First-principles data

With DFT-HSE06, we obtain for CoIr$_2$Fe [#123] a D(E) averaged from about 0.4 eV below to about 0.4 eV above E$_F$ of 0.635 states/eV per atom, a spin polarisation in the vicinity of the Fermi level of 9.58 % and a max. atomic spin moment m$_s$ of 3.457 μB.
Calculations on YRbCs$_2$Br$_6$ [#14] with r2SCAN+rVV10 yield an average Bader charge of Cs of 0.86 e, an average Bader charge of Rb of 0.84 e, an average Bader charge of Y of 2.10 e and an average Bader charge of Br of -0.78 e.
With DFT-r2SCAN, we obtain for Nb$_2$Ta$_2$Hf [#166] a zz component of the Hf electric-field-gradient tensor in its principal axis system of -7.34 ×10²¹ V/m², a η$_Q$(Hf) of 0.00, a magnitude of the Hf quadrupole coupling constant of 598 MHz, a max. NQR freq. (Hf) of 128 MHz, a zz component of the Ta electric-field-gradient tensor in its principal axis system of 6.08 ×10²¹ V/m² and a η$_Q$(Ta) of 0.00.
Calculations on the Sn$_2$BaS$_5$(010) surface [#56] (outermost layer BaS, subsurface S, from the bulk band edges) with DFT-HSE06 yield an E$_{vac}$ − E$_{VBM}$ of 5.23 eV.
Calculations on BaZnInSn2 [I-4m2] with DFT-r2SCAN yield an average Bader volume of Ba of 29.9 Å³, an average Bader volume of Zn of 22.3 Å³, an average Bader volume of In of 27.5 Å³ and an average Bader volume of Sn of 33.0 Å³.
With DFT-HSE06, we obtain for monoclinic Nb$_2$SrO$_6$ a calculated VBM–CBM gap of 4.53 eV. In experiments on it, the band gap is 4.18 eV (powder, UV-vis diffuse reflectance absorption edge).
With DFT-r2SCAN, we obtain for ordered Li$_2$BeSn$_{0.75}$Ge$_{0.25}$ [#215] (remark: doubtful: the gap is so narrow that the bands may be inverted) a m$_e$* of 0.30 m₀.
With DFT-r2SCAN, we obtain for Y2Ni2Ir5 [R-3m] a modulus of rigidity (G) of 84.0 GPa, a Young's modulus of elasticity of 224 GPa, a Poisson's ratio ν of 0.33, a crystallographic density D$_x$ of 14.2 g/cm^3, a K of 221 GPa and an A$_U$ of 0.31.